Computed values

Task: estimate the r2SCAN meta-GGA result for Ba2Mg4InSn3 (P-4m2).
Answer: shear modulus G 20.0 GPa, Young's modulus 51.7 GPa, Poisson's ratio 0.29, mass per unit volume 4.79 g/cm³ and B/G 2.04

Q: What does r²SCAN with spin–orbit coupling give for orthorhombic POCl₃ (#62)?
A: The r²SCAN bandgap including SOC is 5.09 eV.

Task: estimate the r2SCAN meta-GGA result for tetragonal CaY₄Se₅ (#87).
Answer: bulk resistivity times mean free path along the axis where the product is largest 17.0 ×10⁻¹⁶ Ω m²

Q: What does PBEsol with spin–orbit coupling give for In2BiTe (R-3m)?
A: The ωp (E ∥ a) is 5.4 eV and the plasma frequency ωp along c is 6.0 eV.

Task: estimate the r2SCAN meta-GGA result for Sc11Ni4Ga9 (Cmmm).
Answer: shortest Sc–Ni distance 2.53 Å, shortest Ni–Ga distance 2.66 Å and shortest Sc–Ga distance 2.84 Å

Q: What does r²SCAN+U give for tetragonal BaCaMn₂O₅ (#123)?
A: The root-mean-square displacement of barium along the c axis at 298 K is 0.083 Å, the u_rms of Ba perpendicular to c at 298 K is 0.068 Å, the root-mean-square displacement of calcium along the c axis at 298 K is 0.074 Å, the u_rms of Ca perpendicular to c at 298 K is 0.069 Å, the root-mean-square displacement of manganese along the c axis at 298 K is 0.063 Å and the u_rms of Mn perpendicular to c at 298 K is 0.054 Å.

Q: What does ensemble Monte Carlo (on r²SCAN's valleys corrected by HSE06, with an input set by hand) give for InAl2P3 (Cc) (bands: hse06, direction: fastest, kelvin: 300, field: 100, length: 50, height: 0.01) (remark: with an input chosen by hand)?
A: The electron peak velocity v_peak is 1.21 10⁷ cm/s, the applied field needed to bring electrons to 90% of their highest drift velocity is 63 kV/cm, the percentage fall in electron velocity from its maximum on doubling the field is 13 %, the drift velocity of electrons in an electric field of 100 kV/cm is 1.21 10⁷ cm/s, the electron ⟨E⟩ at 100 kV/cm is 0.165 eV and the average electron velocity over the first 50 nm at 100 kV/cm is 1.26 10⁷ cm/s.

Q: What does r2SCAN meta-GGA give for Rb2RuO4 (Pnma)?
A: The me* along a is 18 mₑ.

Q: What does r2SCAN meta-GGA give for orthorhombic MnPd₅Au₆ (#71)?
A: The total magnetic moment per atom is 0.00 μ_B/atom.

Q: What does r2SCAN meta-GGA give for cubic ZnRh₂Se₄ (#227)?
A: The Vzz(Zn) is 0.00 ×10²¹ V/m², the Vzz(Rh) is -4.53 ×10²¹ V/m², the quadrupole asymmetry parameter for rhodium is 0.00, the Vzz(Se) is 4.30 ×10²¹ V/m² and the quadrupole asymmetry parameter for selenium is 0.00.

Task: estimate the r2SCAN meta-GGA result for a random mixed crystal of Zr₅ZnSn₀.₆₆₇Sb₂.₃₃₃ (#193).
Answer: average volume per atom 21.0 Å3/atom

Q: What does r²SCAN with HSE06 band edges give for Pb on the Zr site (PbZr) in tetragonal lead zirconate titanate 50/50 (#99)?
A: The (0/2-) level relative to the valence band maximum is 2.04 eV and the (0/2-) level's depth below the conduction band minimum is 1.43 eV.

Q: What does HSE06 hybrid DFT give for hexagonal Ca₃PdAl₃Ge₂ (#189)?
A: The calculated Eg is 0.00 eV.

Task: estimate the HSE06 hybrid DFT result for Al3GaSb2Bi2 (Fmm2).
Answer: average volume per atom 30.6 Å3/atom

When SrBi2O6 (P-31m) at ambient pressure is measured, the optical gap is 1.93 eV (diffuse reflectance).
Task: estimate the DFT (PBEsol) result for trigonal SrBi₂O₆ (#162) (P = 3 GPa).
Answer: calculated Eg 1.38 eV

Task: estimate the r²SCAN+U result for a random mixed crystal of Y₀.₆₂₅La₀.₃₇₅VO₃ (#14).
Answer: average La–O nearest-neighbor distance 2.54 Å and average Y–O nearest-neighbor distance 2.45 Å

Task: estimate the r2SCAN meta-GGA result for O-site C (CO) in rutile tin(IV) oxide (#136).
Answer: (2+/-) level relative to the valence band maximum 1.53 eV

Task: estimate the MACE-MPA-0 (machine-learned potential) result for orthorhombic TaCo₃Si₅ (#44).
Answer: Voigt–Reuss–Hill shear modulus 62.98 GPa, E_VRH 168.7 GPa, Poisson's ratio from the Hill-averaged bulk and shear moduli 0.339, longitudinal wave speed cL in a polycrystal 6.248 km s⁻¹, transverse elastic wave velocity in the polycrystal 3.082 km s⁻¹ and Debye temperature from elastic wave velocities 428.8 K

Task: estimate the HSE06 hybrid DFT result for tetragonal Li₂MgSnS₄ (#82).
Answer: average volume per atom 22.2 Å3/atom

When RbZn(SO4)Cl (P21/c) is measured, the volume is 18.04 Å³/atom (diffraction).
Q: What does r2SCAN meta-GGA give for monoclinic RbZn(SO₄)Cl (#14)?
A: The average volume per atom is 18.3 Å3/atom.

Q: What does r2SCAN meta-GGA give for trigonal AcScPuO₆ (#163)?
A: The saturation magnetic polarisation Js is 0.17 T.

Q: What does r²SCAN+rVV10 shifted to the HSE06 gap give for monoclinic V₃WSe₈ (#8)?
A: The calculated absorption onset relative to the band gap is 0.11 eV, the 589 nm absorption coefficient due to k-conserving transitions is 24 per μm and the maximum theoretical PV efficiency for a 0.5-micrometer-thick absorber (direct absorption only) is 21.0 %.

Q: What does HSE12 give for tetragonal FePdSb (#129) (++−− spin pattern)?
A: The near-Fermi-level density of states (DOS, window half-width ≈ 0.4 eV) is 0.331 states/eV per atom and the largest atomic spin magnetic moment is 3.264 Bohr magnetons.

Q: What does r²SCAN with HSE06 band edges give for the RhBi/6H-SiC(000-1) interface (remark: this method failed its lab check)?
A: The ΦBn is 1.13 eV and the ΦBp is 1.77 eV.

When UO2Cl (phase not stated) is measured, the formation enthalpy is -1171.1 kJ/mol (298.15 K).
Q: What does r²SCAN+rVV10 give for orthorhombic UO₂Cl (#63)?
A: The E_hull is 0.0 meV/atom, the atomisation energy per atom is 6.35 eV atom⁻¹, the mass per unit volume is 6.64 g/cm³ and the energy of formation including the spin-orbit interaction is -3.132 eV atom⁻¹.

Q: What does r2SCAN meta-GGA give for tetragonal Ho₂MgGe₂ (#127)?
A: The Drude plasma frequency is 2.71 eV, the Fermi velocity vF (rms) is 5.05 ×10⁵ m/s, the ρ0λ product is 35.1 ×10⁻¹⁶ Ω m², the minimum plasma energy ħω_p is 2.37 eV, the maximum plasma frequency is 3.29 eV and the ρλ along the most favorable axis is 23.6 ×10⁻¹⁶ Ω m².

Task: estimate the r²SCAN with spin–orbit coupling result for rhombohedral YInSe₃ (#160).
Answer: spin-orbit splitting energy Δ0 of the valence band 0.37 eV, hole-band spin splitting 0.00 meV, conduction-band spin splitting 10 meV and linear spin-splitting coefficient of the conduction band 0.38 eV Å

Task: estimate the r2SCAN meta-GGA result for orthorhombic La₂CuIn₃ (#25) (remark: metallic, and in good metals electrons carry most of the heat).
Answer: B/G 1.70, speed of longitudinal sound waves 3.87 km s⁻¹, shear sound velocity 2.22 km s⁻¹, average acoustic velocity 2.47 km s⁻¹, TD 245 K and minimal lattice thermal conductivity (k_min) 0.52 W/m-K

Q: What does HSE06 hybrid DFT give for monoclinic Li₂PuSbSe₄ (#10)?
A: The calculated Eg is 1.33 eV.

Q: What does DFT (PBEsol) give for trigonal Rh₃Ge₂ (#164)?
A: The total magnetic moment per atom is 0.00 μ_B/atom.

Q: What does r2SCAN meta-GGA give for tetragonal CrNiPt₆ (#123)?
A: The average QTAIM atomic volume of Cr is 9.3 Å³, the average QTAIM atomic volume of Ni is 10.0 Å³ and the average QTAIM atomic volume of Pt is 16.2 Å³.

Q: What does r²SCAN+U+rVV10 give for triclinic Na₂CrSnBr₆ (#1)?
A: The shortest Cr–Br distance is 2.58 Å, the shortest Na–Br distance is 2.83 Å and the shortest Sn–Br distance is 2.84 Å.